DFT results

Compound & Space group & System & Theory & Remark & Result & experiment \\
\hline
VNi12Al3 & P4/mmm & - & r2SCAN & - & ΔE$_{hull}$ 1 meV/atom; atomization energy per atom 4.84 eV/atom; N(E$_{F}$) 0.52 per eV per atom; band-structure Sommerfeld coefficient γ$_{band}$ 19.5 mJ/(mol K²); ρ 7.95 g/cm³ & - \\
orthorhombic YCuSn$_{3}$ & Pbcm & - & r2SCAN & - & ΔE$_{hull}$ 79 meV/atom; atomization energy per atom 3.89 eV/atom; N(E$_{F}$) 0.45 per eV per atom; band-structure Sommerfeld coefficient γ$_{band}$ 5.25 mJ/(mol K²); ρ 7.28 g/cm³; formation enthalpy with spin-orbit coupling -0.329 eV/atom & - \\
non-crystalline Se$_{76}$Ge$_{18}$Sb$_{6}$ & - & - & r2SCAN+rVV10 & a learned potential made the glass & vibrational entropy (300 K) 5.05 k_B per atom; zero-point energy per atom 26.6 meV/atom & - \\
orthorhombic Sr$_{2}$ZnAs$_{2}$ & Cmc2$_{1}$ & - & r2SCAN+rVV10 & - & isochoric heat capacity C$_{V}$ at T = 50 K 49.0 J/(mol K); isochoric heat capacity C$_{V}$ at T = 100 K 93.0 J/(mol K); isochoric heat capacity C$_{V}$ at T = 200 K 115.5 J/(mol K); isochoric heat capacity C$_{V}$ at T = 298 K 120.5 J/(mol K); isochoric heat capacity C$_{V}$ at T = 600 K 123.5 J/(mol K); isochoric heat capacity C$_{V}$ at T = 1000 K 124.5 J/(mol K) & - \\
AlPtNi12Cu2 & I4/mmm & - & PBEsol+DMFT & - & electronic specific heat coefficient 167.5 mJ/(mol K²) & - \\
tetragonal Cd$_{2}$SnSiP$_{4}$ & I$\bar{4}$ & - & r2SCAN & - & isochoric heat capacity C$_{V}$ at T = 50 K 52.0 J/(mol K); isochoric heat capacity C$_{V}$ at T = 100 K 98.4 J/(mol K); isochoric heat capacity C$_{V}$ at T = 200 K 153.6 J/(mol K); isochoric heat capacity C$_{V}$ at T = 298 K 175.2 J/(mol K); isochoric heat capacity C$_{V}$ at T = 600 K 192.8 J/(mol K); isochoric heat capacity C$_{V}$ at T = 1000 K 196.8 J/(mol K) & - \\
tetragonal Ti$_{5}$MoBi$_{2}$ & I4/mmm & - & r2SCAN & - & ΔE$_{hull}$ 88 meV/atom; atomization energy per atom 4.33 eV/atom; N(E$_{F}$) 0.91 per eV per atom; band-structure Sommerfeld coefficient γ$_{band}$ 17.20 mJ/(mol K²); ρ 8.52 g/cm³; formation enthalpy with spin-orbit coupling -0.101 eV/atom & - \\
TiN & P63/mmc & - & r2SCAN & - & entropy (298.15 K) 29.52 J/(mol K) & TiN (Fm-3m): standard entropy = 7.24 cal/(mol K) (298 K, nonstoichiometric compound) \\
tetragonal Nb$_{3}$Te$_{2}$ & I4/mmm & - & r2SCAN+rVV10 & - & isochoric heat capacity C$_{V}$ at T = 50 K 39.5 J/(mol K); isochoric heat capacity C$_{V}$ at T = 100 K 85.0 J/(mol K); isochoric heat capacity C$_{V}$ at T = 200 K 112.5 J/(mol K); isochoric heat capacity C$_{V}$ at T = 298 K 119.0 J/(mol K); isochoric heat capacity C$_{V}$ at T = 600 K 123.0 J/(mol K); isochoric heat capacity C$_{V}$ at T = 1000 K 124.0 J/(mol K) & - \\
monoclinic ScGaAl$_{2}$N$_{4}$ & Cm & - & r2SCAN & - & wavenumber of the lowest-lying optical phonon at the Brillouin zone centre (negative if imaginary) 178.1 1/cm; average linear CTE at 300 K 3.137 10⁻⁶/K; Grüneisen constant γ at 300 K 0.733; Cp (300 K) 133.84 J/(mol K); entropy (298.15 K) 107.20 J/(mol K) & - \\
hexagonal ZrTiCSe & P$\bar{6}$m2 & - & PBEsol+DMFT & - & electronic specific heat coefficient 2.452 mJ/(mol K²) & - \\
tetragonal LaMg$_{2}$Si$_{2}$ & P4/mmm & - & r2SCAN & - & ΔE$_{hull}$ 0.0 meV/atom; atomization energy per atom 3.86 eV/atom; N(E$_{F}$) 0.30 per eV per atom; band-structure Sommerfeld coefficient γ$_{band}$ 3.55 mJ/(mol K²); ρ 3.73 g/cm³ & - \\
non-crystalline Se$_{66}$Sb$_{24}$Ge$_{10}$ & - & - & r2SCAN+rVV10 & a learned potential made the glass & vibrational entropy (300 K) 5.21 k_B per atom; zero-point energy per atom 24.3 meV/atom & - \\
L12 Pd$_{3}$Au & - & - & r2SCAN & - & ΔE$_{hull}$ 0.0 meV/atom; atomization energy per atom 3.99 eV/atom; N(E$_{F}$) 1.03 per eV per atom; band-structure Sommerfeld coefficient γ$_{band}$ 9.76 mJ/(mol K²); ρ 13.76 g/cm³; formation enthalpy with spin-orbit coupling -0.064 eV/atom & - \\
orthorhombic Hf$_{4}$Ti$_{2}$SiGe$_{3}$ & Amm2 & - & PBEsol+DMFT & - & electronic specific heat coefficient 22.19 mJ/(mol K²) & - \\
monoclinic Y$_{2}$Pd$_{3}$Al$_{9}$ & C2/c & - & r2SCAN & - & ΔE$_{hull}$ 15 meV/atom; atomization energy per atom 4.50 eV/atom; N(E$_{F}$) 0.44 per eV per atom; band-structure Sommerfeld coefficient γ$_{band}$ 14.4 mJ/(mol K²); ρ 5.17 g/cm³ & - \\
hexagonal Hf$_{3}$Nb$_{2}$Ga$_{3}$ & P6$_{3}$/mcm & - & r2SCAN, quasi-harmonic to first order, at constant pressure, with the electrons' part, if any & - & constant-pressure heat capacity C$_{p}$ at 300 K computed with the r2SCAN functional 193.6 J/(mol K) & - \\
KNaThF6 & P-3 & - & r2SCAN & - & isochoric heat capacity C$_{V}$ at T = 50 K 44.1 J/(mol K); isochoric heat capacity C$_{V}$ at T = 100 K 111.6 J/(mol K); isochoric heat capacity C$_{V}$ at T = 200 K 178.2 J/(mol K); isochoric heat capacity C$_{V}$ at T = 298 K 200.7 J/(mol K); isochoric heat capacity C$_{V}$ at T = 600 K 217.8 J/(mol K); isochoric heat capacity C$_{V}$ at T = 1000 K 222.3 J/(mol K) & - \\
cristobalite-type BPO$_{4}$ & - & - & PBEsol & - & wavenumber of the lowest-lying optical phonon at the Brillouin zone centre (negative if imaginary) 223.0 1/cm; average linear CTE at 300 K 7.245 10⁻⁶/K; α$_{⊥c}$(300 K) 12.19 10⁻⁶/K; Grüneisen constant γ at 300 K 0.551; Cp (300 K) 79.74 J/(mol K); entropy (298.15 K) 64.62 J/(mol K) & linear thermal expansion coefficient = 9.4 10⁻⁶/K (powder, 298 to 1173 K, high-temperature X-ray diffraction), linear thermal expansion coefficient = 12.9 10⁻⁶/K (powder, in the basal plane, 298 to 1173 K, high-temperature X-ray diffraction) \\
tetragonal Sr$_{2}$ZnGa$_{3}$Al$_{4}$ & P$\bar{4}$m2 & - & r2SCAN & - & ΔE$_{hull}$ 31 meV/atom; atomization energy per atom 3.19 eV/atom; N(E$_{F}$) 0.22 per eV per atom; band-structure Sommerfeld coefficient γ$_{band}$ 5.2 mJ/(mol K²); ρ 4.42 g/cm³ & - \\
monoclinic CoPdNi(100) surface & C2/m & 10.6 Å thin film & PBEsol+DMFT & - & electronic specific heat coefficient 117.90 mJ/(mol K²) & - \\
monoclinic Cs$_{3}$PuO$_{4}$(OH)$_{2}$·3H$_{2}$O & C2/c & - & r2SCAN & - & vibrational entropy at 50 K 78 J/(mol K); vibrational entropy at 100 K 178 J/(mol K); vibrational entropy at 200 K 338 J/(mol K); vibrational entropy at 298 K 458 J/(mol K); vibrational entropy at 600 K 714 J/(mol K); vibrational entropy at 1000 K 930 J/(mol K) & - \\
cubic La$_{4}$MgFe & F$\bar{4}$3m & - & r2SCAN & - & ΔE$_{hull}$ 89 meV/atom; atomization energy per atom 3.64 eV/atom; N(E$_{F}$) 1.10 per eV per atom; band-structure Sommerfeld coefficient γ$_{band}$ 15.54 mJ/(mol K²); ρ 5.69 g/cm³ & - \\
monoclinic Ca$_{2}$Fe$_{2}$N$_{3}$ & C2/m & -2.4% strain along the [010] axis, no transverse cell relaxation & PBEsol+DMFT & - & electronic specific heat coefficient 21.574 mJ/(mol K²) & - \\